Comparing methods with experiment: lattice constant a

FeS (P4/nmm). Calculations give 3.552 Å with r2SCAN+D3(BJ), 3.567 Å with PBE+D3(BJ) and 3.571 Å with rev-vdW-DF2. Measurements give 3.683 Å (tetragonal anti-PbO type, single crystal, 298 K, powder XRD), 3.676 Å (mackinawite, Fe-rich Fe1+xS, x = 0.01-0.08), 3.684 Å (298 K, powder X-ray diffraction) and 3.675 Å (mackinawite).

NdB4 (P4/mbm). Calculations give 7.212 Å with PBE0, 7.21 Å with SCAN, 7.233 Å with GGA-PBE, 7.239 Å with r2SCAN meta-GGA, 7.19 Å with GGA-PBEsol, 7.182 Å with HSEsol, 7.139 Å with DFT-LDA and 7.271 Å with revPBE. Measurements give 7.178 Å (diffraction).

zinc-blende ZnPo. Calculations give 6.326 Å with r2SCAN meta-GGA and 6.353 Å with HSE06 hybrid DFT. Measurements give 6.309 Å (diffraction) and 6.28 Å.

Ce3TaO6Cl3 (P63/m). Calculations give 9.162 Å with GGA-PBEsol. Measurements give 9.317 Å (diffraction).

tetragonal Ru2Si3 (P-4c2). Calculations give 5.55 Å with GGA-PBEsol and 5.572 Å with r2SCAN meta-GGA. Measurements give 5.52 Å (tetragonal) and 5.526 Å (diffraction).

CI4 (I-42m). Calculations give 6.452 Å with HSE06+D3 and 6.222 Å with r2SCAN+D3(BJ). Experiment gives 6.42 Å (298 K, neutron powder diffraction) and 6.409 Å.

telluronevskite (Bi3TeSe2) (P-3m1). Calculations give 4.298 Å with PBE+D3(BJ). Measurements give 4.264 Å (telluronevskite).

GdFe2B2 (I4/mmm). Calculations give 3.579 Å with GGA-PBEsol. Experiment gives 3.558 Å.

Pt5InAs (P4/mmm). Calculations give 4.059 Å with GGA-PBE and 4.022 Å with r2SCAN meta-GGA. Experiment gives 3.997 Å (tetragonal) and 3.998 Å (powder XRD).

YPd2Zn (P63/mmc). Calculations give 4.372 Å with r2SCAN meta-GGA. In the lab it is 4.373 Å (X-ray diffraction).

γ-Au5Zn8 (I-43m). Calculations give 9.427 Å with GGA-PBE. In the lab it is 9.268 Å (gamma-brass type).

Cs3AlF6 (Fm-3m). Calculations give 9.422 Å with GGA-PBE and 9.33 Å with HSE06 hybrid DFT. Measurements give 9.323 Å (diffraction).

Pt3Bi2Se2 (I213). Calculations give 8.608 Å with r2SCAN meta-GGA and 8.667 Å with GGA-PBE. Measurements give 8.493 Å (powder X-ray diffraction).

cubic Laves phase ZrMo2. Calculations give 7.564 Å with PBE0, 7.583 Å with r2SCAN+D4, 7.609 Å with GGA-PBE, 7.484 Å with DFT-LDA, 7.57 Å with rev-vdW-DF2, 7.597 Å with r2SCAN meta-GGA, 7.53 Å with GGA-PBEsol and 7.549 Å with HSE06 hybrid DFT. Measurements give 7.6 Å (C15), 7.589 Å (C15 Laves, polycrystal, X-ray diffraction), 7.58 Å and 7.59 Å (MgCu2 type, as-cast alloy).

tetragonal La4Ni3O10. Calculations give 3.794 Å with GGA-PBEsol and 3.876 Å with PBE+U. In the lab it is 3.843 Å (single crystal, 301.15 K, single-crystal X-ray diffraction).

La3CuSiS7 (P63). Calculations give 10.22 Å with GGA-PBEsol and 10.36 Å with r2SCAN meta-GGA. Measurements give 10.31 Å (La3CuSiS7 type), 10.28 Å (hexagonal) and 10.323 Å (single crystal, 100 K, single-crystal X-ray diffraction).